Experimental results

composition	unit-cell volume (measured)
C16H17 (P-1, Z = 2, 293 K, diffraction)	584.9 Å³, or 8.86 Å³ per atom
H4C2NO2 (C2/m, 36 atoms per cell, diffraction)	336.7 Å³, or 9.35 Å³ per atom
C16H14IN3O2 (P1, Z = 1, 293 K, diffraction)	392.5 Å³, or 10.90 Å³ per atom
Mg3P2O8 (P21/c, 26 atoms per cell, 296 K, diffraction)	318.2 Å³, or 12.24 Å³ per atom
NiO (Fm-3m, 8 atoms per cell, diffraction)	72.96 Å³, or 9.12 Å³ per atom
Ga3PO7 (R3m, hexagonal axes, 33 atoms per cell, 293 K, diffraction)	362.2 Å³, or 10.98 Å³ per atom
LaFeO3 (Pnma, Z = 4, powder XRD)	241.8 Å³, or 12.09 Å³ per atom
CoS2 (pyrite, Pa-3, Z = 4)	168.5 Å³, or 14.04 Å³ per atom